Cu3Au8Zn2 (Cmmm); r2SCAN; hull distance: 63 meV atom⁻¹; cohesive energy per atom: 3.28 eV per atom; electronic DOS g(E_F): 0.25 per eV per atom; unrenormalized Sommerfeld coefficient γ_0: 7.5 mJ/(mol K²); volumetric mass density: 14.11 g cm⁻³; SOC-corrected formation energy: -0.063 eV per atom
SrMgIn2Al (I-4m2); r2SCAN; hull distance: 9 meV atom⁻¹; cohesive energy per atom: 2.75 eV per atom; electronic DOS g(E_F): 0.23 per eV per atom; unrenormalized Sommerfeld coefficient γ_0: 2.65 mJ/(mol K²); volumetric mass density: 4.66 g cm⁻³
DyAuGe (P63mc); r2SCAN (remark: 4f levels left out); hull distance: 0.0 meV atom⁻¹; electronic DOS g(E_F): 0.12 per eV per atom; unrenormalized Sommerfeld coefficient γ_0: 0.81 mJ/(mol K²); volumetric mass density: 11.55 g cm⁻³; SOC-corrected formation energy: -0.929 eV per atom
BaSc2F8 (C2/m); r2SCAN; vibrational entropy at 50 K: 14 J/(mol K); vibrational entropy at 100 K: 59 J/(mol K); vibrational entropy at 200 K: 164 J/(mol K); vibrational entropy at 298 K: 251 J/(mol K); vibrational entropy at 600 K: 426 J/(mol K); vibrational entropy at 1000 K: 562 J/(mol K)
CrRh5 (Cmmm); PBEsol+DMFT; Sommerfeld coefficient: 31.266 mJ/(mol K²)
IrS2 (iridium disulphide) (P-1); r²SCAN+rVV10; hull distance: 111 meV atom⁻¹; cohesive energy per atom: 5.00 eV per atom; electronic DOS g(E_F): 0.02 per eV per atom; unrenormalized Sommerfeld coefficient γ_0: 0.15 mJ/(mol K²); volumetric mass density: 8.00 g cm⁻³; SOC-corrected formation energy: -0.422 eV per atom; vs measured: IrS2 (Pnma): cohesive energy = 4.77 eV per atom, density = 8.43 g/cm³ (298 K), formation enthalpy = -138 kJ/mol
B7Ti16Zr77 glass; r2SCAN (remark: a learned potential made the glass; some cells are partly ordered); electronic DOS g(E_F): 1.1 per eV per atom; Sommerfeld parameter γ without mass enhancement: 3.2 ×10⁻⁴ k_B/K per atom
LiNi3Si (Cmcm); r2SCAN; hull distance: 27 meV atom⁻¹; cohesive energy per atom: 4.40 eV per atom; electronic DOS g(E_F): 0.59 per eV per atom; unrenormalized Sommerfeld coefficient γ_0: 6.90 mJ/(mol K²); volumetric mass density: 6.81 g cm⁻³
Ca4Bi6O13 (Amm2); r2SCAN; vibrational entropy at 50 K: 71 J/(mol K); vibrational entropy at 100 K: 198 J/(mol K); vibrational entropy at 200 K: 430 J/(mol K); vibrational entropy at 298 K: 612 J/(mol K); vibrational entropy at 600 K: 978 J/(mol K); vibrational entropy at 1000 K: 1263 J/(mol K); vs measured: standard entropy = 574.1 J/(mol K) (298.15 K, low-temperature heat capacity)
Bi5Ga2O12 (C2/m); r2SCAN; hull distance: 61 meV atom⁻¹; cohesive energy per atom: 4.05 eV per atom; electronic DOS g(E_F): 0.33 per eV per atom; unrenormalized Sommerfeld coefficient γ_0: 14.8 mJ/(mol K²); volumetric mass density: 8.91 g cm⁻³; SOC-corrected formation energy: -1.229 eV per atom
MgPdF6 (R-3); r2SCAN; vibrational entropy at 50 K: 10.4 J/(mol K); vibrational entropy at 100 K: 41.6 J/(mol K); vibrational entropy at 200 K: 110.4 J/(mol K); vibrational entropy at 298 K: 168.0 J/(mol K); vibrational entropy at 600 K: 291.2 J/(mol K); vibrational entropy at 1000 K: 388.8 J/(mol K)
MgNi2As (Cmcm); PBEsol+DMFT; Sommerfeld coefficient: 5.464 mJ/(mol K²)
BaSrCo4P8 (P4/mmm), (001) biaxial strain, ε_∥ = +3%, ε_⊥ = 0; PBEsol+DMFT; Sommerfeld coefficient: 30.77 mJ/(mol K²)
Ir2Co3 (I4/mmm); PBEsol+DMFT; Sommerfeld coefficient: 67.95 mJ/(mol K²)
Cu2InGaSe4 (I-4); PET-OMAD-S (machine-learned potential); α_V/3 (300 K): 7.195 ×10⁻⁶ K⁻¹; Gruneisen gamma at room temperature: 0.784; C_p(300 K): 191.36 J/(mol K); entropy (298.15 K): 310.56 J/(mol K)
Ta4Cr3WN4 (I4mm); PBEsol+DMFT; Sommerfeld coefficient: 10.82 mJ/(mol K²)
Ba3Ir2O9 (P63/mmc); a learned potential, harmonic, at constant volume, without any electrons' part, on a structure that the potential relaxed and DFT didn't; constant-volume heat capacity C_V at 298 K (MLIP, harmonic approximation): 279 J/(mol K)
Ba2La4CuPtO10 (Cmmm); r2SCAN; heat capacity at constant volume (50 K): 101 J/(mol K); heat capacity at constant volume (100 K): 218 J/(mol K); heat capacity at constant volume (200 K): 337 J/(mol K); heat capacity at constant volume (298 K): 385 J/(mol K); heat capacity at constant volume (600 K): 430 J/(mol K); heat capacity at constant volume (1000 K): 443 J/(mol K)
BeSiSb2 (I-42d); r²SCAN+rVV10; heat capacity at constant volume (50 K): 25.6 J/(mol K); heat capacity at constant volume (100 K): 46.4 J/(mol K); heat capacity at constant volume (200 K): 72.8 J/(mol K); heat capacity at constant volume (298 K): 84.8 J/(mol K); heat capacity at constant volume (600 K): 95.6 J/(mol K); heat capacity at constant volume (1000 K): 98.0 J/(mol K)
Sr2Mg5Zn12 (R-3m); r2SCAN; hull distance: 57 meV atom⁻¹; cohesive energy per atom: 1.71 eV per atom; electronic DOS g(E_F): 0.33 per eV per atom; unrenormalized Sommerfeld coefficient γ_0: 14.6 mJ/(mol K²); volumetric mass density: 5.05 g cm⁻³
HfTiSn (P-62m); PBEsol+DMFT; Sommerfeld coefficient: 4.146 mJ/(mol K²)
V2Pt3Pd (Cmmm); PBEsol+DMFT; Sommerfeld coefficient: 28.998 mJ/(mol K²)
Sr2Pd5In3 (Ibam); r2SCAN; hull distance: 82 meV atom⁻¹; cohesive energy per atom: 3.76 eV per atom; electronic DOS g(E_F): 0.44 per eV per atom; unrenormalized Sommerfeld coefficient γ_0: 10.4 mJ/(mol K²); volumetric mass density: 7.82 g cm⁻³
SnBr2 (tin dibromide) (Pnma); r²SCAN+rVV10; heat capacity at constant volume (50 K): 45.3 J/(mol K); heat capacity at constant volume (100 K): 64.2 J/(mol K); heat capacity at constant volume (200 K): 72.0 J/(mol K); heat capacity at constant volume (298 K): 73.5 J/(mol K); heat capacity at constant volume (600 K): 74.4 J/(mol K); heat capacity at constant volume (1000 K): 74.7 J/(mol K); vs measured: heat capacity = 79 J/(mol K) (298.15 K)
TiPdAgIn (F-43m); r2SCAN; hull distance: 50 meV atom⁻¹; cohesive energy per atom: 3.84 eV per atom; electronic DOS g(E_F): 0.51 per eV per atom; unrenormalized Sommerfeld coefficient γ_0: 4.76 mJ/(mol K²); volumetric mass density: 9.16 g cm⁻³
ScInTe2 (R-3m); PET-OMAD-S (machine-learned potential); wavenumber of the lowest-lying optical phonon at the Brillouin zone centre (negative if imaginary): 63.59 cm^-1; α_V/3 (300 K): 20.64 ×10⁻⁶ K⁻¹; linear thermal expansivity normal to the c-axis at room temperature: 1.474 ×10⁻⁶ K⁻¹; linear thermal expansion coefficient parallel to the c axis at room temperature: 58.97 ×10⁻⁶ K⁻¹; Gruneisen gamma at room temperature: 1.577; C_p(300 K): 100.12 J/(mol K)
Pt2GaSn (P-6m2); r2SCAN; hull distance: 35 meV atom⁻¹; cohesive energy per atom: 4.99 eV per atom; electronic DOS g(E_F): 0.33 per eV per atom; unrenormalized Sommerfeld coefficient γ_0: 3.16 mJ/(mol K²); volumetric mass density: 12.84 g cm⁻³; SOC-corrected formation energy: -0.588 eV per atom
Sc3MnRh4 (R-3m); r2SCAN; hull distance: 3 meV atom⁻¹; cohesive energy per atom: 5.58 eV per atom; electronic DOS g(E_F): 0.24 per eV per atom; unrenormalized Sommerfeld coefficient γ_0: 4.48 mJ/(mol K²); volumetric mass density: 7.86 g cm⁻³
MgNi2B2 (I4/mmm); PBEsol+DMFT; Sommerfeld coefficient: 6.550 mJ/(mol K²)
SrCo2Sb2 (I4/mmm); r2SCAN; hull distance: 159 meV atom⁻¹; cohesive energy per atom: 3.61 eV per atom; electronic DOS g(E_F): 0.45 per eV per atom; unrenormalized Sommerfeld coefficient γ_0: 5.25 mJ/(mol K²); volumetric mass density: 7.05 g cm⁻³; SOC-corrected formation energy: -0.345 eV per atom
WCr2PtC (P4/mmm), at the lattice parameters of WCr2PtN; PBEsol+DMFT; Sommerfeld coefficient: 24.015 mJ/(mol K²)
NiSe2 (nickel diselenide) (R-3m), at the lattice parameters of NiS2; PBEsol+DMFT; Sommerfeld coefficient: 4.980 mJ/(mol K²); vs measured: unstrained NiSe2 (Pa-3): Sommerfeld coefficient = 8.49 mJ/(mol K²) (by heat capacity)